Simulation summary

BaAgAu2Ga (I-4m2) by DFT-r2SCAN => partial DOS of Ba 5d states at E_F per eV and Ba atom 0.39, partial DOS of Ag 4d states at E_F per eV and Ag atom 0.036, partial DOS of Au 5d states at E_F per eV and Au atom 0.081, partial DOS of Ga 4s states at E_F per eV and Ga atom 0.072, partial DOS of Ga 4p states at E_F per eV and Ga atom 0.73
Sc3Au4Zn2Ga2 (P-3m1) by DFT-r2SCAN => partial DOS of Sc 3d states at E_F per eV and Sc atom 0.81, partial DOS of Au 5d states at E_F per eV and Au atom 0.074, partial DOS of Zn 3d states at E_F per eV and Zn atom 0.005, partial DOS of Ga 4s states at E_F per eV and Ga atom 0.013, partial DOS of Ga 4p states at E_F per eV and Ga atom 0.35
chalcopyrite magnesium silicon phosphide (I-42d) by HSEsol => calculated E_gap 1.8 eV [expt.: band gap = 2.34 eV (chalcopyrite, UV-vis-NIR transmittance)]
ZrRuIrGa (F-43m), temperature: 300 K by DFT-r2SCAN => force from third-order IFCs as % of that from second-order IFCs at classical thermal displacements 11, Γ_4ph as a percentage of Γ_total for heat-carrying phonons 8, 100 × κ_C/(κ_P + κ_C) 1
K2Pb(BO3)2 (R-3m) by r2SCAN shifted to the HSE06 gap => calculated E_onset − E_g 1.42 eV, photon energy hν at the 10 per micron onset of direct absorption 4.04 eV, α at 589 nm (direct transitions only) 0.00 per μm, maximum theoretical PV efficiency for a 0.5-micrometer-thick absorber (direct absorption only) 1.4 %
Ba2Ca2Sb2O (I4/mmm) by r2SCAN+rVV10 => energy above the convex hull 0.0 meV/atom, cohesive energy 4.39 eV/atom, density 4.86 g/cc, ΔE_f with SOC -1.921 eV/atom
aluminum arsenate (I-4) by DFT-r2SCAN => rms displacement of Al along c at 298 K 0.100 Å, rms vibrational amplitude of aluminum in a direction perpendicular to c at 298 K 0.100 Å, rms displacement of As along c at 298 K 0.098 Å, rms vibrational amplitude of arsenic in a direction perpendicular to c at 298 K 0.096 Å, rms displacement of O along c at 298 K 0.139 Å, rms vibrational amplitude of oxygen in a direction perpendicular to c at 298 K 0.122 Å
La3Ni3Sb4 (I-43d) by DFT-r2SCAN => Fermi-level density of states 0.95 per eV per atom
silver tellurite (P21/c) by r2SCAN with HSE06 band edges => n-type doping limit (E_CBM − E_F) 1.40 eV
AgSnSb (F-43m) by PBEsol+D3 => Voigt–Reuss–Hill shear modulus 14.51 GPa, Young's modulus E in the Hill approximation 40.84 GPa, C11 106.2 GPa, C12 56.92 GPa, C44 10.02 GPa, ν_VRH 0.407
Ca2BiHfO6 (R3) by DFT-r2SCAN => bulk elastic modulus 133 GPa
beta-strontium imide by DFT-r2SCAN => average on-site harmonic force constant for strontium 104 N/m, average on-site harmonic force constant for nitrogen 264 N/m, average on-site harmonic force constant for hydrogen 219 N/m
Sc2TiAl (P4/mmm) by DFT-r2SCAN => site-resolved magnetic moment (Sc) 0.32 μB, site-resolved magnetic moment (Ti) 1.35 μB, site-resolved magnetic moment (Al) -0.08 μB
perovskite potassium zinc fluoride (Pm-3m) by GW (G0W0@r2SCAN) => calculated min. direct gap 10.24 eV, Z(VBM) 0.81, spectral weight of the quasiparticle peak at the CBM 0.88, calculated E_g (with SOC) 8.35 eV, calculated SOC-corrected minimum direct gap 10.21 eV
Ti2Cr4Ge3C3 (C2/c) by DFT-r2SCAN => ω_p 2.06 eV, square root of the mean-square Fermi velocity 1.85 ×10⁵ m/s, bulk resistivity × electron mean free path 23.7 ×10⁻¹⁶ Ω m², lowest plasma frequency ω_p 1.54 eV, Drude plasma energy (maximum over directions) 2.28 eV, ρλ along the most favorable axis 19.5 ×10⁻¹⁶ Ω m²
Rb3TaO8 (I-42m) by PET-OMAD-S (machine-learned potential) => Voigt–Reuss–Hill shear modulus 10.99 GPa, Young's modulus E in the Hill approximation 29.65 GPa, C11 62.74 GPa, C12 33.17 GPa, C13 20.35 GPa, C33 37.37 GPa
TlScSnTe3 (P21/m) by r2SCAN+rVV10 => energy above the convex hull 31 meV/atom, cohesive energy 3.71 eV/atom, density 6.43 g/cc, ΔE_f with SOC -0.754 eV/atom
rutile-type ruthenium dioxide, (110) plane strained biaxially by +1% by HISS => calculated E_gap 0.0 eV [expt.: unstrained RuO2 (P42/mnm): band gap = 0 eV (a metal, no gap)]
Hf2ZrAs (Cmcm) by DFT-r2SCAN => number of electrons in occupied 5d states per Hf atom 3.1, occupied Hf 5d band centre relative to E_F -1.85 eV, number of electrons in occupied 4d states per Zr atom 3.1, occupied Zr 4d band centre relative to E_F -1.60 eV, number of electrons in occupied 4s states per As atom 1.4, occupied As 4s band centre relative to E_F -12.07 eV
sodium beryllium phosphate (I-4) by DFT-r2SCAN => atomic volume 11 Å³ per atom [expt.: NaBePO4 (P21/c): volume = 10.65 Å³/atom (diffraction)]
NaTlMg2F6 (P4/mmm) by DFT-r2SCAN => V_zz at the Mg nucleus -0.043 ×10²¹ V/m², η of the EFG at Mg 0.00, magnitude of the Mg quadrupole coupling constant 0.205 MHz, highest pure quadrupole resonance frequency of magnesium 0.061 MHz
La2PdPt4As3 (P-4m2) by DFT-r2SCAN => Fermi-level density of states 0.50 per eV per atom
SrCaNi2P2 (P-3m1) by DFT-r2SCAN (remark: metallic, and in good metals electrons carry most of the heat) => B/G ratio 1.87, speed of sound (longitudinal) 5.82 km/s, transverse acoustic velocity 3.26 km/s, Debye-averaged speed of sound 3.63 km/s, T_D 406 K, minimum lattice contribution to the thermal conductivity 0.97 W/m·K
Y2NICl2 (C2/m) by DFT-HSE06 => calculated E_gap 2.9 eV